{"formula": "Li2MoNF5", "sg": "P-1, #2", "xc": "r2SCAN", "theoretical density [g/cc]": 3.02, "energy above the convex hull of competing phases [meV/atom]": 45, "atomisation energy per atom [eV/atom]": 4.55}
{"formula": "hcp Re", "sg": "P63/mmc", "xc": "vdW-DF-C09", "minimum optical phonon frequency ω_min at the Γ point (imaginary modes negative) [cm^-1]": 111.6}
{"formula": "lead niobium sulfide (PbNbS2)", "sg": "P6_3/mmc, #194", "xc": "PBEsol, quasi-harmonic to first order", "PBEsol coefficient of linear thermal expansion (CLTE) at 300 K, averaged over the three axes [ppm/°C]": 9.1, "mean linear CTE (300–1000 K, PBEsol) [ppm/°C]": 9.8, "PBEsol Grüneisen parameter γ at 300 K": 1.21, "PBEsol temperature derivative of pressure at constant volume at 300 K [MPa/K]": 2.11, "PBEsol linear CTE along a at 300 K [ppm/°C]": 8.5, "PBEsol thermal expansion coefficient of lattice parameter b at T = 300 K [ppm/°C]": 8.5}
{"formula": "ThSbI", "sg": "Pnma, #62", "case": "no spin", "xc": "r2SCAN+rVV10", "theoretical density [g/cc]": 7.98, "atomisation energy per atom [eV/atom]": 4.51}
{"formula": "lithium vanadium molybdenum chloride (LiVMoCl6)", "sg": "R3, #146", "xc": "r2SCAN+U", "magnetization M [μ_B/atom]": 0.67}
{"formula": "B1 ScSe", "case": "+1.5% uniaxial strain along [110], other dimensions held", "xc": "r2SCAN", "N(E) within ~0.2 eV of E_F [states/eV per atom]": 0.616, "average v_F [10⁵ m/s]": 6.475, "polarization-averaged intraband plasma energy [eV]": 5.898, "⟨ρλ⟩ (orientational average) [10⁻¹⁶ Ω m²]": 9.762, "E_strain [meV/atom]": 2.136, "stress along the uniaxial loading direction (positive for tension) [GPa]": 2.135}
{"formula": "ordered ScHf1.5Ti3.5N6", "sg": "P4/mmm, #123", "xc": "r2SCAN", "magnetization M [μ_B/atom]": 0.00}
{"formula": "SrIr2SiP", "sg": "I4mm, #107", "xc": "linear response in PBEsol", "λ_e-ph": 0.30}
{"formula": "YAl5N6", "sg": "P-3m1", "case": "on the lattice of YGa5N6", "xc": "LDA", "hole effective mass (harmonic mean over directions) [mₑ]": 0.451}
{"formula": "lead cadmium fluoride (Pb2CdF6)", "sg": "I4/mmm, #139", "xc": "PBE0", "volume per atom [Å³/atom]": 16.0}
{"formula": "IrTcI4Cl2", "sg": "C2/m, #12", "xc": "r2SCAN+rVV10", "volume per atom [Å³/atom]": 30.9}
{"formula": "antifluorite Rb2Te", "sg": "Fm-3m, #225", "case": "-3% uniaxial strain along [001], other dimensions held", "xc": "PBEsol", "E_strain [meV/atom]": 3.024, "stress along the uniaxial loading direction (positive for tension) [GPa]": -0.653}
{"formula": "Hf-Au-Ga compound HfAuGa", "sg": "F-43m, #216", "case": "element: Au", "xc": "PBEsol, harmonic", "one-dimensional root mean square displacement of gold atoms at 298 K (PBEsol) [Å]": 0.071}
{"formula": "Na3HTe", "sg": "Pm-3m", "xc": "r2SCAN", "ΔH_f [eV/atom]": -0.80}
{"formula": "cesium tin phosphide (CsSnP)", "sg": "P4/nmm, #129", "xc": "RPBE+D3", "ΔH_f [eV/atom]": -0.10}
{"formula": "Pm2GeBr2", "sg": "R-3m, #166", "xc": "vdW-DF3-opt2", "remark": "4f moments left out", "magnetization M [μ_B/atom]": 0.00}
{"formula": "magnesium telluride (MgTe)", "sg": "F-43m, #216", "xc": "PBEsol", "calculated band gap [eV]": 2.35, "measured": "band gap = 3.5 eV (quoted in the Experimental column of Table 1)"}
{"formula": "Sr-Au compound SrAu4", "sg": "Cmmm, #65", "xc": "r2SCAN+rVV10", "volume per atom [Å³/atom]": 22.8}
{"formula": "yttrium scandium nitride (YSc2N3)", "sg": "C2/m, #12", "case": "(010) surface, 4.9 Å film", "xc": "PBE", "WF [eV]": 2.86}
{"formula": "Y3Sn2Ge3", "sg": "Cmcm", "case": "wavelength: 633, thickness: 10", "xc": "r2SCAN+rVV10", "smallest principal plasma frequency ħω_p [eV]": 1.44, "power reflection coefficient at 633 nm [%]": 51, "−ε′/ε″ (633 nm)": 0.00, "CIELAB lightness": 75, "a*": 3, "yellowness (b*)": -1}
{"formula": "titanium ruthenium phosphide (TiRuP2)", "sg": "P2_1/m, #11", "xc": "r2SCAN+rVV10", "theoretical density [g/cc]": 6.02, "energy above the convex hull of competing phases [meV/atom]": 125, "atomisation energy per atom [eV/atom]": 5.57, "total density of states (TDOS) at E_F [per eV per atom]": 0.35}
{"formula": "Be center in 25-nm-thick Ga24In12N36", "xc": "VASP (PBE+U)", "level position in the gap, E_t − E_VBM [eV]": 0.6493, "log10 of the Shockley–Read–Hall lifetime [s]": -6.53, "log₁₀ η_IQE (J = 10 A/cm²) [%]": 1.84}
{"formula": "Cu5Sn", "sg": "R32", "case": "wavelength: 633, thickness: 10", "xc": "PBE", "smallest principal plasma frequency ħω_p [eV]": 6.41, "power reflection coefficient at 633 nm [%]": 68, "−ε′/ε″ (633 nm)": 0.89, "CIELAB lightness": 82, "a*": 1, "yellowness (b*)": 4}
{"formula": "In6Se5S", "sg": "Cm", "case": "sheet, 1 layer", "xc": "vdW-DF-cx", "remark": "doubtful: it includes the strain energy of another functional's geometry", "ΔH_f [eV/atom]": -0.48}
{"formula": "sodium titanium selenide (Na4TiSe4)", "sg": "Pnma, #62", "xc": "r2SCAN+rVV10", "theoretical density [g/cc]": 3.33, "energy above the convex hull of competing phases [meV/atom]": 10, "atomisation energy per atom [eV/atom]": 3.57}
{"formula": "Y2ScInN4", "sg": "R-3m", "xc": "PBE", "static dielectric constant κ": 58.7}
{"formula": "sodium magnesium tin sulfide (Na2MgSnS4)", "sg": "P2/m, #10", "xc": "r2SCAN", "ΔH_f [eV/atom]": -1.19}
{"formula": "cesium copper beryllium fluoride (Cs2CuBeF6)", "sg": "P2_1/m, #11", "xc": "r2SCAN", "theoretical density [g/cc]": 3.58, "energy above the convex hull of competing phases [meV/atom]": 76, "atomisation energy per atom [eV/atom]": 4.23}
{"formula": "lutetium actinium aluminum oxide (LuAc2AlO6)", "sg": "Fm-3m, #225", "case": "start: r²SCAN", "xc": "GW (G0W0@r2SCAN)", "calculated band gap [eV]": 5.40}
{"formula": "GaAl2", "sg": "R-3m", "xc": "r2SCAN", "ΔH_f [eV/atom]": 0.03}
{"formula": "magnesium oxide (MgO)", "xc": "vdW-DF", "volume per atom [Å³/atom]": 10.0, "measured": "volume = 9.33 Å³/atom (298 K, diffraction)"}
{"formula": "CaFe2PAs", "sg": "I4mm", "xc": "PBE", "calculated band gap [eV]": 0.00}